Formula, Space group, Case, Theory, Result
AsHBr₂, #4, -, HSE06, calculated smallest valence-to-conduction band separation at the same k-point 3.58 eV
RhSbTe, #14, -, r²SCAN, magnetic moment 0.00 μ_B/atom
Be4TeS3, P-43m, -, PET-OMAD-S (machine-learned potential), atomic volume 16.0 A^3/atom
Mg₂CrWO₈, #38, -, PBE+U, calculated E_g^dir 2.764 eV
V₃Cu₁₁Sb₂, #99, pH: 7, "a Pourbaix diagram (r²SCAN, with tabulated energies of ions and oxides)", "Pourbaix decomposition energy at pH 7 and 0 V 0.43 eV/atom; mole fraction of constituent elements other than O and H leached or evolved as gas at 0 V, pH 7 0.0 %; PBR based on oxygen-containing solid products (pH 7, 0 V) 0.4"
RbMn₃ScTe₅, #4, -, r²SCAN+rVV10, atomic volume 30.3 A^3/atom
Ti₂AlAs, #44, -, MACE-MPA-0 (machine-learned potential), Voigt–Reuss–Hill shear modulus 48.87 GPa; Young's modulus (Voigt–Reuss–Hill average) 131.1 GPa; polycrystalline Poisson's ratio ν (Hill average) 0.341; longitudinal sound velocity v_l (polycrystalline) 6.371 km/s; shear sound speed (polycrystalline) 3.131 km/s; Debye temperature from elastic wave velocities 411.5 K
WZrTi₂N₂, #38, -, r²SCAN, atomic volume 13.1 A^3/atom